Computed values

crystal  space group  experimental value  functional  result
orthorhombic Br2CdO2Pb2  Cmc2_1, orthorhombic  -  HSE06  computed smallest direct band-gap energy E_g,dir 3.50 eV
rutile tin(IV) oxide  -  band gap = 3.6 eV (tetragonal)  HSE06  computed smallest direct band-gap energy E_g,dir 2.84 eV
tetragonal Be3Se4Zn  I-42m, tetragonal  -  HSE06  computed smallest direct band-gap energy E_g,dir 3.52 eV
orthorhombic ordered Ba0.5Sr0.5P2N4  Imm2, orthorhombic  -  r2SCAN  computed smallest direct band-gap energy E_g,dir 4.54 eV
orthorhombic potassium tin trichloride (KSnCl3)  Cmc2_1, orthorhombic  -  r2SCAN  computed smallest direct band-gap energy E_g,dir 3.45 eV
cubic CdF6Hf  Fm-3m, cubic  -  r2SCAN  computed smallest direct band-gap energy E_g,dir 7.03 eV
monoclinic AlBe4LiN4  P2/c, monoclinic  -  HSE06  computed smallest direct band-gap energy E_g,dir 5.74 eV
cubic RhSbZr  F-43m, cubic  -  HSE06+D3  computed smallest direct band-gap energy E_g,dir 2.68 eV; mass per unit volume 8.88 g/cm3; decomposition energy (negative if stable) -269 meV per atom
CoCl2  I-42d  CoCl2 (R-3m): optical gap = 3.35 eV (single crystal, charge-transfer absorption edge)  r2SCAN+U  computed smallest direct band-gap energy E_g,dir 3.60 eV
aragonite calcium carbonate  Pnma, orthorhombic  -  HSE06  computed smallest direct band-gap energy E_g,dir 6.23 eV
monoclinic Br6In2NaY  P2_1/c, monoclinic  -  HSE06  computed smallest direct band-gap energy E_g,dir 3.91 eV
tetragonal KMgP  P4/nmm, tetragonal  -  HSE06  computed smallest direct band-gap energy E_g,dir 2.63 eV